DFT-r2SCAN run on orthorhombic GePd6Pt [Cmmm] finished: EFG Vzz (Ge) = 8.01 ×10²¹ V/m², Ge quadrupolar asymmetry parameter ηQ = 0.56, unsigned quadrupole coupling constant (QCC) of Ge = 38.0 MHz, Ge NQR frequency ν_NQR (highest line) = 6.17 MHz
r²SCAN+rVV10 run on TaNi3(010)/Li2AgSb(110) interface finished: shortest interatomic distance across the interface = 2.39 angstrom, interfacial dipole shift = 0.69 eV
DFT-r2SCAN run on tetragonal HfNbSnTi [P4mm] finished: bulk modulus B0 = 126 GPa
DFT-r2SCAN run on MgAu12In3 [P4/mmm] finished: DOS(EF) (with SOC) = 0.31 per eV per atom
DFT-r2SCAN run on Yb3Ag2 [P4/mbm] finished: ⟨q_Bader⟩(Yb) = 1.02 e, ⟨q_Bader⟩(Ag) = -1.53 e
DFT-PBEsol run on PScSr, (100) surface slab, about 10 Å thick (on the ordered crystal's own axes), with Zr for the outermost Sc finished: vacuum work function = 3.3 eV
DFT-r2SCAN run on orthorhombic Sc2Zn [Cmcm] finished: EFG Vzz (Zn) = -1.17 ×10²¹ V/m², Zn quadrupolar asymmetry parameter ηQ = 0.17, unsigned quadrupole coupling constant (QCC) of Zn = 3.45 MHz, Zn NQR frequency ν_NQR (highest line) = 1.03 MHz
r²SCAN+U run on orthorhombic Br7Pu2Rb2 [Cmmm] finished: net magnetization = 1.0 μB per atom
r²SCAN+U+rVV10 shifted to the HSE06 gap run on monoclinic Br8Cd2MnNa [P2/m] finished: long-wavelength refractive index = 2.18, high-frequency relative permittivity = 4.73, n(589 nm) = 2.02, Δn (long-wavelength limit) = 0.339, optical birefringence at 589 nm = 0.301, direct absorption onset at α = 1 μm⁻¹ = 1.41 eV
DFT-r2SCAN run on rhombohedral BeCd2HgS4 [R3m] finished: volume per atom = 23 Å3/atom
r²SCAN+rVV10 run on triclinic GaPSe3Te [P1] finished: NN P–Se separation = 2.22 angstrom, NN Ga–Se separation = 2.42 angstrom, NN P–Te separation = 2.46 angstrom
DFT-r2SCAN run on full-Heusler Mn2SiTi, (331) surface finished: specific surface energy = 2.1 J m-2
HSE12 run on trigonal CdS2SeZn2 [P3m1] (remark: doubtful) finished: theoretical smallest valence-to-conduction band gap at the same k-point = 1.478 eV
r²SCAN+rVV10 run on amorphous Zr0.52Hf0.25La0.23O1.885 (remark: a learned potential made the glass; this method failed its lab check; its conductivities tend to be low) finished: thermal conductivity at 100 K from Allen-Feldman theory = 0.428 W/(m·K), thermal conductivity at 150 K from Allen-Feldman theory = 0.597 W/(m·K), thermal conductivity at 200 K from Allen-Feldman theory = 0.717 W/(m·K), thermal conductivity at 250 K from Allen-Feldman theory = 0.800 W/(m·K), thermal conductivity at 400 K from Allen-Feldman theory = 0.928 W/(m·K), thermal conductivity at 500 K from Allen-Feldman theory = 0.966 W/(m·K)
PET-OMat-S (machine-learned potential) run on triclinic Au8InPd2Sn [P-1], -1.5% biaxial strain in the (001) plane finished: E_strained − E_unstrained = 2.055 meV per atom, ⟨σ∥⟩ (tension positive) = -1.148 GPa
LAK run on rhombohedral GeNa2S4Sr [R3c] finished: lattice parameter a = 23.706 angstrom, c lattice constant = 6.983 angstrom [measured: a = 23.543, c = 6.946 Å (296 K, diffraction)]
DFT-r2SCAN run on orthorhombic ordered Mo0.5W0.5N2 [Pmm2] finished: volume per atom = 9 Å3/atom
DFT-r2SCAN run on rhombohedral GaRh4Sn2Y [R-3m] finished: perceptual lightness L* = 73, CIE 1976 a* coordinate = 2, b* = -2, chroma in the CIE L*a*b* colour space = 3
DFT-HSE06 run on tetragonal BaP2S8U [P42/mbc] finished: theoretical band-gap energy = 2.6 eV
r²SCAN+rVV10 run on monoclinic Br5CeNd [P21/m] finished: NN Nd–Br separation = 2.96 angstrom, NN Ce–Br separation = 3.02 angstrom
r²SCAN+rVV10 run on monoclinic Al2Br8Rb [C2/m] finished: unsigned quadrupole coupling constant (QCC) of Al = 5.88 MHz, Al NQR frequency ν_NQR (highest line) = 1.76 MHz
DFT-r2SCAN run on hexagonal perovskite Ba5Nb4O15, (01-13) surface finished: specific surface energy = 0.8 J m-2
DFT-HSE06 run on amorphous In–Ga–Zn–O (14.3 at.% In, 14.3 at.% Ga, 14.3 at.% Zn and 57.1 at.% O), Cl in an interstitial position (remark: this method missed its lab check; a learned potential made the glass; often inside a band) finished: standard deviation of the vertical 0 → -1 trap level above the valence band edge, taken over sites = 0.36 eV
DFT-r2SCAN run on tetragonal C2CoSc [P4/nmm], (111) surface (remark: on (111), nearest to Co) finished: dissociative chemisorption energy of NH3 with fragments on neighbouring sites at the r²SCAN level = -1.33 eV